Simulation summary

Y<sub>3</sub>Zn<sub>2</sub> (space group Cmmm, no. 65) was studied in r2SCAN meta-GGA, where its near-Fermi-level density of states (DOS, window half-width ≈ 0.2 eV) equals 1.193 states/eV per atom, its free-carrier plasma energy averaged over all directions equals 3.173 eV and its product of resistivity and electron mean free path, averaged over directions equals 16.20 10⁻¹⁶ Ω m².
HfTiCSb (space group P6<sub>3</sub>mc, no. 186) was studied in r2SCAN meta-GGA, where its wavelength at the reflectance minimum equals 440 nm and its reflectivity at the bottom of the spectral dip equals 39 %.
Ba<sub>2</sub>MgS<sub>3</sub> (space group Pnma, no. 62) was studied in r2SCAN+rVV10, where its atomic volume equals 27.4 A^3/atom.
AcLuS<sub>3</sub> (space group Cmcm, no. 63) was studied in HISS, where its computed smallest direct gap equals 2.660 eV, its orientationally averaged effective hole mass (harmonic average) equals 0.505 m₀, its Hill shear modulus equals 41.02 GPa, its VRH Young's modulus equals 104.9 GPa, its Voigt-Reuss-Hill Poisson ratio ν<sub>VRH</sub> equals 0.278 and its longitudinal wave velocity of the polycrystalline aggregate equals 4.465 km/s.
Co<sub>3</sub>TeO<sub>6</sub> (space group R3, no. 146) was studied in r2SCAN+U and HSE06 (remark: signs depend on the cell's orientation), where its piezoelectric coefficient d<sub>11</sub> equals -1.6 pC/N, its piezoelectric coefficient d<sub>14</sub> equals 1.4 pC/N, its piezoelectric coefficient d<sub>15</sub> equals 2.4 pC/N, its piezoelectric coefficient d<sub>22</sub> equals 0.3 pC/N, its piezoelectric coefficient d<sub>31</sub> equals -0.3 pC/N and its piezoelectric coefficient d<sub>33</sub> equals 2.1 pC/N.
Nb3VRu2 (space group Cmmm) was studied in r2SCAN meta-GGA, where its optical dielectric constant (real part, 633 nm) equals 1.4 and its ε″(633 nm) equals 39.
FeRuS<sub>2</sub> (space group P-4m2, no. 115) was studied in r2SCAN+rVV10, where its EFG tensor eigenvalue V<sub>zz</sub> for Fe equals 2.11 ×10²¹ V/m², its EFG asymmetry parameter η at the Fe site equals 0.00, its EFG tensor eigenvalue V<sub>zz</sub> for Ru equals 1.40 ×10²¹ V/m², its EFG asymmetry parameter η at the Ru site equals 0.00, its magnitude of C<sub>Q</sub>(Ru) equals 15.6 MHz and its position of the highest-frequency peak in the ruthenium NQR spectrum equals 4.68 MHz.
Within rev-vdW-DF2, ZnPt<sub>2</sub>Si<sub>2</sub> (space group C2/m, no. 12) is found to have an atomic volume of 16.4 A^3/atom.
Within PET-MAD-S 1.6 (machine-learned potential), Li<sub>2</sub>ZnTi<sub>3</sub>O<sub>8</sub> (space group P2<sub>1</sub>3, no. 198) (+1.6% biaxial strain in the (001) plane) is found to have a strain energy of 2.761 meV/atom and a half-trace of the in-plane stress tensor (compression negative) of 2.610 GPa.
Within r2SCAN meta-GGA, Y<sub>3</sub>CuSiSe<sub>7</sub> (space group P6<sub>3</sub>, no. 173) (remark: signs depend on the cell's orientation) is found to have a linear EO (Pockels) coefficient r<sub>13</sub> of 0.95 pm/V, a linear EO (Pockels) coefficient r<sub>33</sub> of -0.85 pm/V, a linear EO (Pockels) coefficient r<sub>51</sub> of 0.14 pm/V and a linear EO (Pockels) coefficient r<sub>41</sub> of -0.05 pm/V.
Within r2SCAN+D4, a 2D slab of Ag<sub>2</sub>BrCl<sub>3</sub> (space group Pm, no. 6) (3 layers) is found to have a near-Fermi-level density of states (DOS, window half-width ≈ 0.2 eV) of 0.838 states/eV per atom.
La<sub>2</sub>Pd<sub>3</sub>Ga<sub>2</sub> (space group Cmcm, no. 63) was studied in r2SCAN meta-GGA, where its atomic volume equals 21.2 A^3/atom.
Within r2SCAN+rVV10, Zn3Ga2Te6 (space group C2) is found to have a modulus of rigidity (G) of 23.3 GPa, an elastic modulus of 58.8 GPa, a Poisson's ratio (μ) of 0.26, a density of 5.67 g/cm^3, a bulk modulus under hydrostatic loading of 41.2 GPa and a universal anisotropic index of 0.79.
Within r2SCAN meta-GGA, Ho3Cu4Ge4 (space group Immm) is found to have an atomic volume of 17.2 A^3/atom. Measurements on it find a volume of 17.33 Å³/atom (diffraction).
Within evGW@r2SCAN, beta-InSe (space group P6<sub>3</sub>/mmc, no. 194) (+2% uniaxial strain along [0001], other dimensions held) is found to have a computed smallest direct gap of 1.687 eV. Experimentally, unstrained InSe (P63/mmc) has a band gap of 1.34 eV (12 K, photoluminescence).
Within r2SCAN meta-GGA, Pd<sub>4</sub>Pt<sub>2</sub>B (space group Fddd, no. 70) is found to have a compression modulus of 195 GPa.
Within r2SCAN meta-GGA, the (0001) surface of LiHg3 (space group P63/mmc) (ending in LiHg3 over LiHg3) is found to have a vertical relaxation of surface lithium (negative towards the centre of the slab) of -0.08 angstrom and a vertical relaxation of surface mercury (negative towards the centre of the slab) of 0.15 angstrom.
Pd<sub>4</sub>ZnIn<sub>3</sub> (space group P4/mmm, no. 123) was studied in r2SCAN meta-GGA, where its modulus of rigidity (G) equals 34.1 GPa, its elastic modulus equals 94.5 GPa, its Poisson's ratio (μ) equals 0.39, its density equals 10.5 g/cm^3, its bulk modulus under hydrostatic loading equals 139 GPa and its universal anisotropic index equals 3.3.
Within r2SCAN+rVV10 with HSE06 band edges, Pm-3m RuAl(111) on R-3m B(10-11) (remark: this method failed a lab check: a barrier's change between two metals on one substrate) is found to have an n-type SBH of 1.37 eV and a p-type SBH of 0.69 eV.
Within r2SCAN meta-GGA, Ba<sub>2</sub>SrSO<sub>6</sub> (space group Fm-3m, no. 225) (at 1.5 GPa) is found to have a lowest optical-branch frequency at the BZ center (negative for an imaginary mode) of 118.8 cm^-1, a mean high-frequency relative permittivity of 3.852, a mean long-wavelength refractive index of 1.962 and a signed birefringence (n<sub>ε</sub> − n<sub>ω</sub>) of 0.000.
orthorhombic perovskite SrRuO<sub>3</sub> was studied in r2SCAN meta-GGA, where its density equals 6.48 g/cm^3, its E<sub>compound</sub> − E<sub>competing</sub> phases equals -19 meV/atom, its E<sub>coh</sub> per atom equals 5.36 eV per atom and its DOS(E<sub>F</sub>) equals 0.24 per eV per atom. Experimentally, it has a density of 6.484 g/cm³ (orthorhombic).
Within HSE06 hybrid DFT, C<sub>19</sub>H<sub>15</sub>FeNO<sub>3</sub> (space group P-1, no. 2) is found to have a computed E<sub>gap</sub> of 2.63 eV.
Within r2SCAN meta-GGA, Sr<sub>2</sub>Pd<sub>4</sub>Si<sub>3</sub> (space group Cmce, no. 64) is found to have a density of states at the Fermi level of 0.46 per eV per atom.
Within GGA-PBEsol, Mn<sub>5</sub>Pt (space group Cmmm, no. 65) is found to have a formation energy per atom of -0.12 eV per atom.